Q: What does hybrid DFT (HSE06) give for orthorhombic Ba2O3Sr [Immm]?
A: The calculated band gap is 3.5 eV.

Task: estimate the DFT (r2SCAN) result for Li2ZnSiSe4 [I-4].
Answer: calculated band gap 3.3 eV

Q: What does hybrid DFT (HSE06) give for cubic CrPd12 [Im-3] (remark: not the ground state)?
A: The calculated band gap is 0.0 eV.

Q: What does hybrid DFT (HSE06) give for tetragonal CuFSeSr [P4/nmm]?
A: The calculated band gap is 2.7 eV.
Experiment gives CuFSeSr (P4/nmm) an optical gap of 2.8 eV (at an unstated temperature, by optical transmission, on a film).